DFT results

Compound  Symmetry  Case  Functional  Result  lab value
Ga4AlNSb4  R3m  -  r²SCAN  frequency of the lowest Γ-point optical mode (negative values denote imaginary frequencies) -98.10 cm-1  -
YZnInSe3  Cmcm  -  r2SCAN with spin–orbit coupling  intrinsic a-axis thermopower at 900 K -253 μV/K; S_b (undoped, 900 K) -143 μV/K; intrinsic Seebeck coefficient along the c axis at 900 K 596 μV/K  -
TaNb2Cr2N5  Imm2  -  r²SCAN  magnetic moment 0.52 μB per atom  -
Pd8Al2Sb  C2/m  (51-1) surface  the study of adsorption in HSE06 (starting from r2SCAN's structures)  E_ad of H using HSE06 -0.45 eV; E_ad of S using HSE06 -0.999 eV; ΔΔE_ads(H − S) from HSE06 hybrid DFT 0.55 eV  -
LiWCl6  P1  -  r2SCAN+U+rVV10  exfoliation energy 12.4 meV Å⁻²; energy cost per atom of exfoliating a layer 51 meV per atom; monolayer IP 7.12 eV  -
IrAl7  Pmmm  -  GGA-PBEsol  bulk elastic modulus 115 GPa  -
Ba2ZnBiAs  P21/m  mobile holes (h⁺)  HSE06 with spin–orbit coupling  Seebeck coefficient at 300 K and a carrier concentration of 1e+18 cm⁻³ 308 μV/K; Seebeck coefficient at 300 K and a carrier concentration of 1e+19 cm⁻³ 139 μV/K; Seebeck coefficient at 300 K and a carrier concentration of 1e+20 cm⁻³ 51 μV/K  -
BiSb3Te6  Pmc21  -  HSE  calculated minimum direct energy gap 0.99 eV; calculated band gap with SOC 0.40 eV  BiSb3Te6 (alloy, R-3m): band gap = 0.17 eV (FTIR absorption edge)
Y2MoO5  Pnma  T/K = 600  r2SCAN+U  frequency ω at which the normalized cumulative κ_L reaches 50% 82 cm-1; frequency ω at which the normalized cumulative κ_L reaches 90% 205 cm-1  -
CeCuOS  P4/nmm  -  r²SCAN  oxygen 2p occupation number per atom 4.7; DOS-weighted average of E − E_VBM over occupied O 2p states -4.92 eV; sulfur 3p occupation number per atom 4.9; DOS-weighted average of E − E_VBM over occupied S 3p states -5.15 eV  -
monoclinic GaAlO3  -  -  r2SCANh  magnetic moment 0.00 μB per atom  -
Sc3NbC2O2  P4/mmm  -  r²SCAN  calculated E_gap 0.00 eV  -
IrPd3Cu4  P4/mmm  -  MACE-MPA-0 (machine-learned potential)  frequency of the lowest Γ-point optical mode (negative values denote imaginary frequencies) 61.34 cm-1  -
Sr(0001) deposited on LiF(100)  -  -  r2SCAN+rVV10  minimum interfacial distance 3.23 angstrom; potential step due to the interface dipole 1.06 eV  -
SrAgAl6  P4/mmm  -  r²SCAN  average volume per atom 20.7 Å^3/atom  -
ScSe2  C2/m  P-on-Se substitution, 4i, frac. coords. 0.46 0 0.79, growth conditions minimizing the defect's E_form  r2SCAN with HSE06 band edges  formation energy at the VBM for charge state -1 2.40 eV  -